- TiGeN2O (Cc): MACE-MPA-0+D3(BJ) (machine-learned potential) mean atomic volume 15 Å³/atom
- ReRbO3Cl (P2_1/m): PBEsol (remark: doubtful: it relaxed to a cell whose proportions differ from the given one's by over 8%) mean atomic volume 21 Å³/atom
- Na2Mg(H2P2O7)2·4H2O (P21/m): r2SCAN+rVV10 mean atomic volume 10 Å³/atom [experiment: volume = 10.46 Å³/atom (diffraction)]
- AgCuHgZnBr6 (P2221): r2SCAN+rVV10 mean atomic volume 28 Å³/atom
- Ga6ZnAg8 (R-3): r²SCAN mean atomic volume 18 Å³/atom
- manganese(III) metaphosphate (MnP3O9) (Cc): r2SCAN+U mean atomic volume 14 Å³/atom [experiment: MnP3O9 (Pccn): volume = 12.66 Å³/atom (diffraction)]